Calculated properties

Q: What does r2SCAN+U give for tetragonal Mg5NiPt2O8 in P4/mmm?
A: The largest atomic moment is 1.58 μB, the magnetisation is 0.00 T, the size of the spin polarisation at Fermi level is 0.00 % and the lead of parallel spins over the best other order is -29 meV per magnetic atom.

Q: What does DFT-r2SCAN give for orthorhombic Ce2CuSbS5 in Ima2?
A: The volume is 21 Å³ per atom.
When Ce2CuSbS5 (Ima2) is measured, the volume is 21.00 Å³/atom (200 K, diffraction).

Q: What does DFT-r2SCAN give for cubic HfAu3Al in Pm-3m?
A: The formation energy is -0.5 eV per atom.

Task: estimate the r2SCAN+SOC result for arsenopyrite-type rhodium diphosphide (remark: The undoped crystal's own electrons and holes change the coefficient by 10 μV/K or more up to 10¹⁹ per cm³ at 600 K and up to 10¹⁹ at 900 K, and the second set's often at heavier doping and lower temperature too. Those values hang on the gap, and on giving electrons and holes the same relaxation time. r2SCAN usually makes a gap too narrow. HSE06 gives these bands a gap of 0.81 eV).
Answer: undoped carriers of each sign (300 K) 7.8e+15 per cm³, undoped carriers of each sign (600 K) 2e+18 per cm³ and undoped carriers of each sign (900 K) 1.7e+19 per cm³

Q: What does DFT-r2SCAN give for cubic Ti7WN8 in Fm-3m?
A: The mean Bader basin volume (Ti) is 7.7 Å³, the mean Bader basin volume (W) is 11.5 Å³ and the mean Bader basin volume (N) is 10.9 Å³.

Q: What does r2SCAN shifted to the HSE06 gap give for orthorhombic barium carbonate in Pnma?
A: The refractive index at 589 nm (along a) is 1.56, the refractive index at 589 nm (along b) is 1.71 and the refractive index at 589 nm (along c) is 1.71.
In experiments on it, the refractive index is 1.62 (aragonite type, average over the principal directions).

Q: What does DFT-r2SCAN give for CuGa5O8 in F-43m?
A: The band centre from the Fermi level (filled shells, Cu 3d) is -0.41 eV, the electrons per atom (filled shells, Ga 4s) is 0.5, the band centre from the Fermi level (filled shells, Ga 4s) is -8.77 eV, the electrons per atom (filled shells, Ga 4p) is 0.7 and the band centre from the Fermi level (filled shells, Ga 4p) is -6.77 eV.

Q: What does DFT-r2SCAN give for monoclinic Ag2Au3Ge in P21/m?
A: The states at the Fermi level per eV per atom of its element (Ag 4d) is 0.046, the states at the Fermi level per eV per atom of its element (Au 5d) is 0.072, the states at the Fermi level per eV per atom of its element (Ge 4s) is 0.062 and the states at the Fermi level per eV per atom of its element (Ge 4p) is 0.42.

Q: What does r2SCAN+rVV10 give for P3121 AlPO4(10-10) on P3221 SiO2(10-10)?
A: The shortest distance across is 1.67 Å.

Q: What does DFT-r2SCAN give for a random alloy of Y0.75La2.25Ru in Pnma?
A: The volume is 30 Å³ per atom.

Q: What does r2SCANh give for trigonal SrSnF6 in P312 (under +5.4% shear between [11-20] and [1-100])?
A: The computed band gap is 7.7 eV.

Task: estimate the r2SCAN+rVV10 result for the cubic Sc2O3(100)/rhombohedral BaSiF6(10-10) interface.
Answer: work of separation 0.95 J/m², shortest distance across 2.14 Å and interface dipole -0.58 eV

Task: estimate the r2SCAN+rVV10 result for rhombohedral KGdS2 in R-3m.
Answer: rms displacement along one axis at 298 K (K) 0.118 Å, rms displacement along one axis at 298 K (Gd) 0.083 Å and rms displacement along one axis at 298 K (S) 0.089 Å

Q: What does DFT-r2SCAN give for tetragonal CaY2 in I4/mmm?
A: The mean Bader basin volume (Ca) is 21.0 Å³ and the mean Bader basin volume (Y) is 41.6 Å³.

Task: estimate the DFT-r2SCAN result for Sm3Ni6Ga2 in Im-3m.
Answer: nearest neighbours (Ni–Ga) 2.48 Å and nearest neighbours (Sm–Ni) 2.79 Å

Task: estimate the HSE06+SOC result for electron carriers in rhombohedral HgAsP in R3m.
Answer: Seebeck coefficient at 300 K (doping 1e+18 per cm³) -382 μV/K, Seebeck coefficient at 300 K (doping 1e+19 per cm³) -200 μV/K, Seebeck coefficient at 300 K (doping 1e+20 per cm³) -100 μV/K and Seebeck coefficient at 300 K (doping 1e+21 per cm³) -34 μV/K

Task: estimate the r2SCAN+rVV10 with HSE06 band edges result for hydrogen at an interstitial site in Ruddlesden-Popper rubidium tetrachlorocadmate.
Answer: transition level above valence band (+1/-1) 3.20 eV and transition level below conduction band (+1/-1) 1.39 eV

Q: What does HISS give for tetragonal ZnHg2Te3 in I-4m2?
A: The computed band gap is 0.8 eV.

Task: estimate the r2SCAN+U result for monoclinic VP2O7 in P21/c.
Answer: volume 13 Å³ per atom
When VP2O7 (P21) is measured, the volume is 12.38 Å³/atom (diffraction).

Q: What does DFT-r2SCAN give for RhPd12Pt3 in P4/mmm?
A: The mean Bader basin volume (Rh) is 14.8 Å³, the mean Bader basin volume (Pd) is 14.5 Å³ and the mean Bader basin volume (Pt) is 16.9 Å³.

Task: estimate the DFT-HSE06 result for tetragonal C9H20Br4ClN in I-4.
Answer: computed least direct gap 4.37 eV and computed band gap with spin-orbit coupling 3.98 eV

Q: What does r2SCAN+rVV10 give for monoclinic C11H11NO4 in P21?
A: The mean Bader basin volume (C) is 9.0 Å³, the mean Bader basin volume (H) is 5.8 Å³, the mean Bader basin volume (O) is 16.3 Å³ and the mean Bader basin volume (N) is 13.3 Å³.

Q: What does DFT-r2SCAN give for hexagonal Ba3IrN3 in P63/m?
A: The net magnetic moment is 0.0 μB per atom.

Q: What does r2SCAN+rVV10 with HSE06 band edges give for a vacancy on the chlorine sublattice in SiS2-type beryllium dichloride?
A: The unpaired electrons (charge +1) is 0.00, the unpaired electrons (charge 0) is 1 and the unpaired electrons (charge -1) is 0.00.

Task: estimate the r2SCAN+rVV10 with HSE06 band edges result for mercury on the magnesium site in tetragonal ordered Mg0.5Hg0.5Se in P-4m2 (growth conditions giving the lowest defect formation energy).
Answer: formation energy with Fermi level in mid gap 0.06 eV

Q: What does DFT-r2SCAN give for orthorhombic BaAg10Zn2 in Fmmm?
A: The reflectance (450 nm) is 75 %, the reflectance (550 nm) is 78 %, the reflectance (633 nm) is 81 % and the reflectance (650 nm) is 82 %.

Task: estimate the r2SCAN+rVV10 result for orthorhombic CsLi2AlAs2 in Ibam.
Answer: volume 23 Å³ per atom

Task: estimate the r2SCAN+SOC result for orthorhombic CaLaIrGa in Amm2.
Answer: formation energy -0.6 eV per atom

Q: What does DFT-r2SCAN give for tetragonal CuIn3P2Te2 in P-4m2?
A: The lowest optical phonon at the zone centre (negative if imaginary) is 44.18 cm⁻¹, the mean lattice thermal conductivity at 300 K is 11.21 W/(m K), the lattice thermal conductivity across the c axis at 300 K is 12.94 W/(m K), the lattice thermal conductivity along the c axis at 300 K is 7.773 W/(m K) and the mean lattice thermal conductivity at 300 K with a single isotope of each element is 11.40 W/(m K).

Task: estimate the r2SCAN+rVV10 result for the cubic PbF2(111)/cubic CdS(111)A interface, coincidence cell 2.
Answer: work of separation 0.662 J/m², shortest distance across 2.34 Å and interface dipole -0.0809 eV

Task: estimate the DFT-r2SCAN result for Tl2SrTa2O7 in I4/mmm (remark: elastically unstable).
Answer: density 8.85 g/cm³

Q: What does DFT-PBEsol give for monoclinic Mg2Mn2S3Se in Cm ([001] axis strained uniaxially by +3%)?
A: The mean electron effective mass is 1.43 electron masses.